Calculated properties

Task: estimate the rVV10 result for C₄N₅S₃ (P-1) (at 2 gigapascals).
Answer: mean atomic volume 12.5 Å^3/atom
Experiment gives C4N5S3 (P-1) at ambient pressure a volume of 13.91 Å³/atom (293 K, diffraction).

Task: estimate the r2SCAN+rVV10 result for CaLa2YAs4 (P2/m).
Answer: mean atomic volume 27.4 Å^3/atom

Q: What does GGA-PBEsol give for the potassium zinc oxide K₂ZnO₂ (Ibam)?
A: The mean atomic volume is 16.5 Å^3/atom.

Q: What does r2SCAN+rVV10 give for La5As4O (I4)?
A: The mean atomic volume is 27.4 Å^3/atom.

Q: What does r²SCAN give for the scandium palladium germanide ScPdGe (P-62m)?
A: The mean atomic volume is 17.1 Å^3/atom.

Q: What does HSE give for Hf2N2O (I4/mmm)?
A: The mean atomic volume is 17.3 Å^3/atom.

Task: estimate the r²SCAN result for RbNbO₅AsCl (P4/nmm).
Answer: mean atomic volume 19.3 Å^3/atom

Q: What does r²SCAN give for NbCu₂YSr₂O₈ (P4/mmm)?
A: The mean atomic volume is 12.4 Å^3/atom.

Q: What does r²SCAN give for the yttrium silicide Y₂Si₃ (Imm2)?
A: The mean atomic volume is 21.2 Å^3/atom.

Q: What does r2SCAN+rVV10 give for the francium silver zirconium selenide Fr₂Ag₂ZrSe₄ (C222)?
A: The mean atomic volume is 32.0 Å^3/atom.

Task: estimate the GGA-PBEsol result for Al4Zr2C5 (R-3m) (-1.5% biaxial strain in the (10-10) plane).
Answer: mean atomic volume 11.6 Å^3/atom
Measurements on unstrained Al4Zr2C5 (R3m) find a volume of 11.86 Å³/atom (diffraction).

Task: estimate the PET-OMat-S (machine-learned potential) result for K5AuP2 (R-3m).
Answer: mean atomic volume 31.0 Å^3/atom
Experiment gives K5AuP2 (P63/mmc) a volume of 32.18 Å³/atom (diffraction).

Q: What does r2SCAN+D3(BJ) give for Pd4CdGa (P1)?
A: The mean atomic volume is 15.3 Å^3/atom.

Task: estimate the r²SCAN result for Cd2Mg2SeTe3 (P3m1).
Answer: mean atomic volume 32.7 Å^3/atom

Task: estimate the r2SCAN+rVV10 result for the barium aluminum arsenide Ba₃Al₃As₅ (R-3c).
Answer: mean atomic volume 29.1 Å^3/atom
When it is measured, the volume is 29.11 Å³/atom (200 K, diffraction).

Q: What does r²SCAN give for HoTmO2(OH)2 (Pm)?
A: The mean atomic volume is 10.6 Å^3/atom.

Q: What does r²SCAN give for the silver zinc indium fluoride AgZnInF₆ (P-31c)?
A: The mean atomic volume is 14.6 Å^3/atom.

Task: estimate the rMS-RPBEl result for MoB3 (R-3m).
Answer: mean atomic volume 8.5 Å^3/atom

Q: What does GGA-PBEsol give for intermetallic Ta₄Nb₄NiPd₃ (I4mm) (at 1.5 gigapascals)?
A: The mean atomic volume is 16.1 Å^3/atom.

Q: What does r²SCAN give for Sn₂Pb₃SeTe₄ (Imm2)?
A: The mean atomic volume is 33.0 Å^3/atom.

Task: estimate the r²SCAN result for B3P2Sb (P-4m2).
Answer: mean atomic volume 13.6 Å^3/atom

Q: What does r2SCAN+rVV10 give for the zinc indium tin arsenide ZnIn₂SnAs₄ (I-42m)?
A: The mean atomic volume is 26.5 Å^3/atom.

Task: estimate the r2SCAN+SOC result for La3Y2 (R-3m).
Answer: mean atomic volume 35.5 Å^3/atom

Task: estimate the MACE-MPA-0 (machine-learned potential) result for the potassium sodium sulfide KNaS (P4/nmm).
Answer: mean atomic volume 26.5 Å^3/atom